Computed values

Within HSE06, Fr2VI6 [R-3m] is found to have a computed least direct gap of 0.86 eV.
cubic MoFr2I6 [Fm-3m] was studied in HSE06, where its computed least direct gap equals 0.52 eV.
Within r2SCAN+U, monoclinic MoSnF5 [C2/c] is found to have a computed least direct gap of 3.72 eV and a computed band gap with spin-orbit coupling of 3.69 eV.
Within HSE06, monoclinic CoAgF4 [C2/m] is found to have a computed least direct gap of 2.19 eV.
Within HSE06, Ca2PaNpO8 [P2/m] is found to have a computed least direct gap of 2.36 eV, a computed band gap with spin-orbit coupling of 2.14 eV and a computed least direct gap with spin-orbit coupling of 2.15 eV.
Within HSE06, monoclinic HgBF4Cl [C2/m] is found to have a computed least direct gap of 4.12 eV, a computed band gap with spin-orbit coupling of 3.96 eV and a computed least direct gap with spin-orbit coupling of 4.11 eV.
In experiments on TaAlO4 (alumotantite, Pbcn), the density is 7.47 g/cm³. monoclinic TaAlO4 [C2/m] was studied in r2SCAN0, where its computed least direct gap equals 7.31 eV, its density equals 6.51 g/cm³ and its energy above competing phases equals 11 meV/atom.
scheelite-type TcNaO4 was studied in HSE06, where its computed least direct gap equals 4.21 eV.
Sn3Ge3N8 [R-3m] was studied in r2SCAN, where its computed least direct gap equals 0.94 eV.
Tl2AgInBr6 [P21/c] was studied in r2SCAN+rVV10, where its computed least direct gap equals 1.62 eV and its computed band gap with spin-orbit coupling equals 1.59 eV.
Experimentally, Cd0.5Zn0.5Se0.5S0.5 (wurtzite, P63mc) has a band gap of 2.43 eV (film, 300 K, optical transmission). Within GW (G0W0 from r2SCAN), trigonal ordered Cd0.5Zn0.5Se0.5S0.5 [P3m1] is found to have a computed least direct gap of 2.54 eV, a quasiparticle weight at valence top of 0.78, a quasiparticle weight at conduction bottom of 0.81, a computed band gap with spin-orbit coupling of 2.46 eV and a computed least direct gap with spin-orbit coupling of 2.46 eV.
Within HSE06, trigonal SnCrLaO6 [P-31c] is found to have a computed least direct gap of 2.07 eV and a computed band gap with spin-orbit coupling of 2.04 eV.
Within r2SCAN+rVV10, trigonal SrB2O3F2 [P31m] (non-spin-polarized) is found to have a computed least direct gap of 8.35 eV.
Experimentally, GaN (P63mc) has a band gap of 3.3 eV (298 K) and a band gap of 3.39 eV (wurtzite, 298 K). GaN was studied in GW (G0W0 from r2SCAN), where its computed least direct gap equals 3.50 eV, its quasiparticle weight at valence top equals 0.79, its quasiparticle weight at conduction bottom equals 0.82, its computed band gap with spin-orbit coupling equals 3.50 eV and its computed least direct gap with spin-orbit coupling equals 3.50 eV.
Within HSE06, DySCl [P21/c] (remark: 4f levels left out) is found to have a computed least direct gap of 3.86 eV.
In the lab, TaLiO3 (R3c) shows a smallest direct gap of 4.9 eV (298 K) and a band gap of 4.64 eV (optical absorption edge). Within r2SCAN, rhombohedral TaLiO3 [R-3c] is found to have a computed least direct gap of 3.84 eV and a computed band gap with spin-orbit coupling of 3.69 eV.